C3H6ClNO in P21/c was studied in r2SCAN+rVV10, where its elastic stiffness constant C<sub>11</sub> equals 18.4 GPa, its elastic stiffness constant C<sub>12</sub> equals 12.6 GPa, its elastic stiffness constant C<sub>13</sub> equals 8.9 GPa, its elastic stiffness constant C<sub>22</sub> equals 22.9 GPa, its elastic stiffness constant C<sub>23</sub> equals 12.4 GPa and its elastic stiffness constant C<sub>33</sub> equals 36.5 GPa.
Within r2SCAN meta-GGA, SrCaGe2N4 in I-4 is found to have a highest polar longitudinal optical phonon frequency of 809 1/cm.
Sr<sub>2</sub>SF<sub>2</sub> in P-3m1 was studied in DFT (PBEsol), where its wavenumber of the lowest-lying optical phonon at the Brillouin zone centre (negative if imaginary) equals 103.3 1/cm, its ⟨ε<sub>∞</sub>⟩ equals 3.293, its Tr(κ<sub>L</sub>)/3 at 300 K equals 5.514 W/(m K), its κ<sub>L</sub> (⊥ c, 300 K) equals 5.356 W/(m K), its phonon thermal conductivity along the c-axis at 300 K equals 5.831 W/(m K) and its isotopically pure lattice thermal conductivity κ<sub>pure</sub> at 300 K, averaged over x, y and z equals 5.529 W/(m K).
BeCdGe<sub>2</sub>As<sub>4</sub> in I-4 was studied in r2SCAN meta-GGA, where its modulus of elasticity in shear equals 41.5 GPa, its Young's modulus equals 104 GPa, its Poisson ratio equals 0.25, its ρ equals 5.24 g/cc, its incompressibility K equals 68.0 GPa and its A<sub>U</sub> equals 0.43.
MnInCrSe<sub>3</sub> in Cmcm was studied in r2SCAN with spin–orbit coupling, where its magnetocrystalline anisotropy constant equals 0.38 MJ/m³, its E<sub>MCA</sub> equals 0.16 meV per magnetic atom and its magnetization due to electron spin equals 0.13 T.
Within r2SCAN+rVV10, amorphous In55Ga45 oxide (remark: a learned potential made the glass) is found to have an optical dielectric constant of 4.16 and a static dielectric constant κ of 15.2.
Within r2SCAN meta-GGA, TmAgPb in P-62m is found to have a 6p orbital population per Pb atom (occupied states) of 3.3 and a Pb 6p-band center vs. E<sub>F</sub> (occupied states) of -2.74 eV.
Hole-type charge carriers in NaNdSe<sub>2</sub> in R-3m was studied in r2SCAN with spin–orbit coupling, where its 300 K Seebeck coefficient when doped to 1e+18 carriers per cubic centimeter equals 571 μV/K, its 300 K Seebeck coefficient when doped to 1e+19 carriers per cubic centimeter equals 374 μV/K, its 300 K Seebeck coefficient when doped to 1e+20 carriers per cubic centimeter equals 187 μV/K and its 300 K Seebeck coefficient when doped to 1e+21 carriers per cubic centimeter equals 52 μV/K.
Hf3AuN in Cmcm was studied in r2SCAN meta-GGA, where its modulus of elasticity in shear equals 93.2 GPa, its Young's modulus equals 239 GPa, its Poisson ratio equals 0.28, its ρ equals 14.7 g/cc, its incompressibility K equals 184 GPa and its A<sub>U</sub> equals 0.06.
BaCaMgSbP in Cmc2<sub>1</sub> was studied in r2SCAN+rVV10, where its elastic stiffness constant C<sub>11</sub> equals 90.3 GPa, its elastic stiffness constant C<sub>12</sub> equals 33.9 GPa, its elastic stiffness constant C<sub>13</sub> equals 28.3 GPa, its elastic stiffness constant C<sub>22</sub> equals 61.3 GPa, its elastic stiffness constant C<sub>23</sub> equals 26.5 GPa and its elastic stiffness constant C<sub>33</sub> equals 54.8 GPa.
Within r2SCAN meta-GGA, Y<sub>2</sub>Te<sub>3</sub> in P-1 is found to have a non-SOC r2SCAN band gap of 1.08 eV.
Zr<sub>5</sub>AlSn<sub>3</sub> in P6<sub>3</sub>/mcm was studied in r2SCAN meta-GGA, where its electron-phonon coupling strength equals 0.48, its percentage of the electron-phonon coupling constant λ from the three lowest branches equals 13 %, its T<sub>c</sub> equals 0.82 K, its superconducting Tc from anisotropic theory equals 0.91 K, its T<sub>c</sub>^McMillan equals 0.94 K and its critical temperature T<sub>c</sub> estimated with the Allen–Dynes equation equals 0.96 K.
Within HSE06 hybrid DFT, CdI2-type GeI2 in P-3m1 is found to have a ΔE<sub>f</sub> of -0.33 eV/atom. Experiment gives it a formation enthalpy of -77.83 kJ/mol (powder, 298 K, solution calorimetry).
Within DFT (PBEsol), YAlO<sub>3</sub> in Imma (ε_[100] = -1%, uniaxial) is found to have an ε(0) of 21.8. Measurements on unstrained YAlO3 (phase not stated) find a static permittivity of 16 (77 K, at 10 GHz).
melt-quenched amorphous Ta₁₅.₇Si₈Ti₇.₁O₆₉.₃ was studied in r2SCAN+rVV10 (remark: a learned potential made the glass; this method failed its lab check; its conductivities tend to be low), where its thermal conductivity (Allen-Feldman, 600 K) equals 0.850 W/(m K).
K2NiF4-type Ca<sub>2</sub>GeO<sub>4</sub> (+1.5% biaxial strain parallel to (100)) was studied in PBEsol+D3, where its calculated bandgap energy equals 2.93 eV.
Within r2SCAN+U, BaMo(AsO<sub>4</sub>)<sub>2</sub> in P-3 is found to have an EFG tensor eigenvalue V<sub>zz</sub> for Ba of 9.42 ×10²¹ V/m², a η of the EFG at Ba of 0.00, a Ba quadrupolar coupling constant C<sub>Q</sub> (absolute value) of 53.7 MHz, a highest nuclear quadrupole resonance frequency of barium of 26.9 MHz, an EFG tensor eigenvalue V<sub>zz</sub> for Mo of 13.6 ×10²¹ V/m² and a η of the EFG at Mo of 0.02.
Within DFT-LDA, CaBaTi<sub>2</sub>O<sub>6</sub> in Amm2 is found to have a ΔE<sub>f</sub> of -3.47 eV/atom.
Within HSE06 hybrid DFT, Rb2NpO2Br4 in C2/m is found to have a calculated bandgap energy of 2.73 eV.
Tl<sub>2</sub>InAlSe<sub>4</sub> in C2 was studied in r2SCAN+rVV10 shifted to the HSE06 gap, where its n(0) equals 2.70, its optical permittivity ε<sub>opt</sub> equals 7.29, its refractive index at 589 nm equals 3.02, its birefringence Δn at long wavelengths equals 0.354, its double refraction for 589 nm light equals 0.491 and its direct-transition absorption onset at α = 1 × 10⁴ cm⁻¹ equals 2.72 eV.
Within r2SCAN meta-GGA, the Cl-H pair (Cl<sub>S</sub>–H<sub>i</sub>) in zincblende ZnS in F-43m (remark: Cl_S–H_i(+2) is lower with its parts further apart) is found to have a binding energy E<sub>b</sub> (energy cost of separating the pair) for Cl<sub>S</sub><sup>•</sup> + H<sub>i</sub><sup>•</sup> -> (Cl<sub>S</sub>–H<sub>i</sub>)<sup>••</sup> of -0.46 eV.
Within r2SCAN meta-GGA, Rb2K3PuO6 in C2/m is found to have an energy above the hull (EAH) of 11 meV atom⁻¹, an atomization energy per atom of 4.11 eV/atom, a ρ of 4.55 g/cc and a ΔH<sub>f</sub> (incl. SOC) of -2.131 eV/atom.
Within r2SCAN meta-GGA, La<sub>3</sub>CuGa<sub>10</sub> in Pmmm is found to have a 4s orbital population per Ga atom (occupied states) of 1.0, a Ga 4s-band center vs. E<sub>F</sub> (occupied states) of -6.80 eV, a 4p orbital population per Ga atom (occupied states) of 2.1 and a Ga 4p-band center vs. E<sub>F</sub> (occupied states) of -3.12 eV.
ScZn<sub>2</sub>Ga<sub>3</sub> in Cmmm was studied in r2SCAN meta-GGA, where its width of the energy range where the principal components of Re ε differ in sign equals 0.00 eV and its average interband ε₂ between 800 and 2500 nm equals 34.
Li<sub>4</sub>YSc<sub>3</sub>Te<sub>8</sub> in C2/m was studied in r2SCAN meta-GGA, where its ΔE<sub>f</sub> equals -1.40 eV/atom.
Sc<sub>2</sub>Pt<sub>4</sub>Cu<sub>2</sub>B in I4/mmm was studied in r2SCAN+SOC, where its calculated bandgap energy equals 0.00 eV.
Within r2SCAN meta-GGA, Rh<sub>3</sub>Zn<sub>7</sub> in C2/m is found to have a mean Bader charge on rhodium atoms of -0.64 e and a mean Bader charge on zinc atoms of 0.27 e.
Within r2SCAN meta-GGA, MgB<sub>2</sub>O(OH)<sub>6</sub> in P4<sub>2</sub>/n is found to have an energy spacing of the two uppermost valence bands of 0.00 eV.
Within r2SCAN meta-GGA, Dy-211 (BaDy<sub>2</sub>CuO<sub>5</sub>) (calculated at 600 K) is found to have a phonon frequency below which 50% of the heat is carried for a grain size of 100 nm of 56 1/cm and a phonon frequency below which 90% of the heat is carried for a grain size of 100 nm of 186 1/cm.
Within r2SCAN meta-GGA, BaIr<sub>2</sub>GaAs in I4mm is found to have an unscreened plasma frequency of 3.0 eV, a square root of the mean-square Fermi velocity of 0.60 ×10⁶ m/s, a Fermi-level density of states g(E<sub>F</sub>) summed over spin of 0.20 per eV per atom, an electron-phonon coupling strength of 0.18, a transport electron-phonon coupling constant of 0.20 and an energy below which phonons contribute 50% of the transport coupling constant λ<sub>tr</sub> of 11 meV.
Within SevenNet-l3i5 (machine-learned potential), TiCu<sub>2</sub>Si in P4/mmm is found to have a wavenumber of the lowest-lying optical phonon at the Brillouin zone centre (negative if imaginary) of 72.72 1/cm.
Within r2SCAN meta-GGA, Fe<sub>2</sub>RhPd<sub>5</sub> in Pbam is found to have a partial DOS of Fe 3d states at E<sub>F</sub> per eV and Fe atom of 0.40, a partial DOS of Rh 4d states at E<sub>F</sub> per eV and Rh atom of 0.75 and a partial DOS of Pd 4d states at E<sub>F</sub> per eV and Pd atom of 0.46.